Simulation summary

| Crystal | Symmetry | System | Functional | Remark | Result | experiment |
|---|---|---|---|---|---|---|
| La₂RuAlO₆ | Fm3̄m | - | DFT (LDA) | - | atomic volume 11.1 Å³/atom | - |
| B1 columbium carbide | - | - | DFT (r2SCAN) | - | elastic stiffness coefficient c44 177.9 GPa; Drude plasma energy ħω_p averaged over directions 7.676 eV; directionally averaged resistivity–mean free path product 7.133 10⁻¹⁶ Ω m²; Hill-averaged Poisson ratio 0.224; speed of sound (longitudinal, polycrystalline) 8.766 km s⁻¹; isotropic aggregate VS 5.229 km s⁻¹ | C44 150 GPa (rock salt, single crystal), Poisson's ratio 0.21 (fcc) |
| PdAl₂S₄ | P4₂/mcm | - | r2SCAN+rVV10 | - | mass per unit volume 3.25 g cm⁻³; cohesive energy of the solid 4.42 eV/atom | - |
| vacancy-ordered double perovskite cesium hexachlorotellurate(IV) | Fm3̄m | - | DFT-PBEsol | - | incompressibility 11 GPa | - |
| Cr2SiB2 | Pmmn | - | DFT (r2SCAN) | - | incompressibility 237 GPa | - |
| Pt₂Ga₃ | P3̄m1 | under biaxial strain of +0.75% in the (0001) plane | DFT-PBEsol | - | intrinsic resistivity at 300 K 16.3 micro-ohm cm | - |
| Fe₃VO₆ | Pc | - | r2SCAN+U | - | stabilization energy of the best altermagnetic state over the best non-altermagnetic state 26.1 meV per magnetic atom; mean altermagnetic spin-splitting energy ⟨ΔE⟩ 0.034 eV; largest altermagnetic band splitting 0.12 eV | - |
| half-Heusler niobium iron antimonide | - | - | DFT (LDA) | without LO-TO splitting | ω_max(Γ) 276 cm^-1 | - |
| ScInN2 | I-42d | - | rev-vdW-DF2 | - | orientationally averaged effective hole mass (harmonic average) 1.664 m_e | - |
| MgCoTe₂ | I4̄2d | - | r2SCAN+rVV10 | - | mass per unit volume 4.73 g cm⁻³; energy relative to competing phases 131 meV atom⁻¹; cohesive energy of the solid 3.41 eV/atom | - |
| KInO₂ | R3̄m | - | DFT (r2SCAN) | - | pressure coefficient of the mean refractive index -1.50 10⁻³ per GPa; maximum stress-optic coefficient 4.6 per TPa; highest AO figure of merit for longitudinal acoustic waves 1.63 10⁻¹⁵ s³/kg; maximum Brillouin figure of merit n⁷p²/(ρv) 42.3 10⁻⁹ m² s/kg | - |
| NaSbSe₂ | R3̄m | - | hybrid DFT (HSE06) | - | calculated E_gap 1.15 eV | NaSbSe2 (Fm-3m): band gap 1.3 eV (298 K, approximate) |
| PbSiAs2 | R3m | at 4.5 GPa | PBE0 | doubtful: the run may have ended in a false, metastable or unconverged electronic or spin state | calculated E_gap 0.00 eV | - |
| Na₅As₂H | P4mm | - | DFT (r2SCAN) | - | formation energy from the elements -0.48 eV/atom | - |
| WRu₂Ag | Fm3̄m | - | DFT-PBEsol | - | elastic stiffness coefficient c44 147.4 GPa; Hill-averaged Poisson ratio 0.392 | - |
| zinc-blende cadmium monosulfide | - | - | HSE06@PBE | - | calculated E_gap 2.03 eV | band gap 2.42 eV (sphalerite, 298 K) |
| TlSbSe2 | Amm2 | - | hybrid DFT (HSE06) | - | calculated minimum direct band gap 0.59 eV | TlSbSe2 (monoclinic, P21): band gap 0.82 eV (single crystal) |
| cubic cadmium(II) selenide | F4̄3m | under biaxial strain of +2.4% in the (111) plane | rSCAN | - | orientationally averaged effective hole mass (harmonic average) 0.256 m_e | unstrained CdSe (P63mc): hole mass 0.6 m_e |
| TiVGe2 | P4/mmm | - | DFT (LDA) | - | lowest Γ-point phonon frequency excluding acoustic modes (imaginary reported as negative) 88.40 cm^-1 | - |
| Al4PN3 | R3m | - | DFT-PBEsol | - | lowest Γ-point phonon frequency excluding acoustic modes (imaginary reported as negative) 95.32 cm^-1 | - |
| Pd₂PtTl₃ | Cmmm | - | DFT (r2SCAN) | - | lowest principal resistivity ρ_min at 300 K (phonon scattering only) 7.78 micro-ohm cm; ρ_max/ρ_min over crystal directions 6.70; phonon-limited resistivity at 77 K from the Ziman formula (r2SCAN) 3.87 micro-ohm cm; phonon-limited (1/ρ)(dρ/dT) at T = 300 K from r2SCAN 0.34 % per K; electron transport lifetime τtr at 300 K (Drude model, r2SCAN) 9.9 fs; r2SCAN plasma frequency 5.32 eV | - |
| sodium chlorate (NaClO₃) | P2₁3 | start: r²SCAN | GW (G₀W₀@r2SCAN) | - | calculated E_gap 9.71 eV | - |
| KMgCl3 | Pnma | - | r2SCAN+rVV10 | - | formation energy from the elements -2.29 eV/atom | - |
| Cu₄TiS₄ | I4̄2m | - | hybrid DFT (HSE06) | - | calculated minimum direct band gap 2.74 eV | - |
| RbAgCl₂ | Pa3̄ | - | DFT (r2SCAN) | - | formation energy from the elements -1.39 eV/atom | - |
| NaAg₂SbS₃ | Cc | - | r2SCAN+rVV10 | - | formation energy from the elements -0.47 eV/atom | - |
| TiNbCN | P4/mmm | - | isotropic Eliashberg theory in PBEsol | - | superconducting Tc within the isotropic approximation to Eliashberg theory 10.7 K | - |
| Cs₂Li₂SiO₄ | P1̄ | - | G₀W₀@r2SCAN | - | calculated difference between the direct and fundamental G0W0 band gaps without excitonic effects 0.15 eV | - |
| caesium silver bismuth bromide (Cs₂AgBiBr₆) | Fm3̄m | - | DFT-PBEsol | - | calculated E_gap 1.10 eV | band gap 2.05 eV (cubic double perovskite, powder, UV-Vis absorption) |
| NbTaW₂ | P4/mmm | - | DFT-PBE | - | lowest Γ-point phonon frequency excluding acoustic modes (imaginary reported as negative) 137.1 cm^-1 | - |
| Pb₂CdBr₆ | P3̄ | - | optB86b-vdW | - | atomic volume 32.0 Å³/atom | - |
| cubic perovskite rubidium magnesium trifluoride | Pm3̄m | - | HSE03 | - | calculated E_gap 9.31 eV | - |